Calculated properties

We ran optB88-vdW on NbMn2 in P63/mmc and found that its heat of formation is -0.18 eV per atom. As measured, it has a formation enthalpy of -45.2 kJ/mol, or -0.156 eV per atom (at 298 K, by drop calorimetry).
We ran r²SCAN+rVV10 on Sr5Si7 in P21/m and found that its heat of formation is -0.49 eV per atom.
When Mn2Am3Sb3O14 in R-3m is calculated with r²SCAN+U, the heat of formation is -2.42 eV per atom.
We ran LAK on MgPtNiAl in F-43m and found that its heat of formation is -0.72 eV per atom.
When ZrTiGe in I4/mmm is calculated with LDA, the heat of formation is -0.83 eV per atom.
When Zr3AlN in Cmcm is calculated with r²SCAN, the heat of formation is -1.09 eV per atom.
We ran MACE-MPA-0 (machine-learned potential) on Ti5Mo6Cu in Immm and found that its heat of formation is 0.04 eV per atom.
We ran r²SCAN on BaSrHfSnO6 in F-43m and found that its heat of formation is -3.06 eV per atom.
We ran RPA@r²SCAN on NaLi2P in R3m (remark: doubtful: it includes the strain energy of another functional's geometry) and found that its heat of formation is -0.66 eV per atom.
When BiSeCl in Pmmn is calculated with rVV10, the heat of formation is -0.70 eV per atom.
We ran r²SCAN+rVV10 on VTe2 in C2/m and found that its heat of formation is -0.45 eV per atom.
When Na3CrZr2S6 in C2/m is calculated with r²SCAN, the heat of formation is -1.56 eV per atom.
When Hf4AuGeC2 in P-6m2 is calculated with PET-OMAD-S (machine-learned potential), the heat of formation is -0.84 eV per atom.
We ran r²SCAN on Mo8Mn in I4/mmm and found that its heat of formation is 0.05 eV per atom.
When Na6Bi2SC4O16 in Fd-3 is calculated with r²SCAN, the heat of formation is -1.63 eV per atom.
We ran r²SCAN on RbPO3 in Pnma and found that its heat of formation is -2.44 eV per atom. When RbPO3 (P21/c) is measured, the formation enthalpy is -1237 kJ/mol (298.15 K, National Bureau of Standards evaluation of decomposition pressures).
We ran BLYP on B1 DyAs and found that its heat of formation is -1.53 eV per atom. In the lab, it shows a formation enthalpy of -78.1 kcal/mol (NaCl structure).
We ran HSE06 on Ti6CrMnIr4 in Amm2 and found that its heat of formation is -0.72 eV per atom.
When RbCu3S2 in C2/m is calculated with PBEsol, the heat of formation is -0.50 eV per atom.
We ran r²SCAN on SrCaNi4Ge2 in P-6m2 and found that its heat of formation is -0.43 eV per atom.
We ran vdW-DF-cx on alpha-Fe2O3 and found that its heat of formation is -1.39 eV per atom. As measured, it has a formation enthalpy of -822 kJ/mol (α, haematite, corundum type, 298 K).
We ran HSE06 on ScPdSi in P63/mmc (remark: doubtful: it includes the strain energy of another functional's geometry) and found that its heat of formation is -1.04 eV per atom.
When Zr2AsP in R3m is calculated with r²SCAN, the heat of formation is -1.46 eV per atom.
When K2MgCr2O8·2H2O in P-1 is calculated with r²SCAN, the heat of formation is -1.87 eV per atom.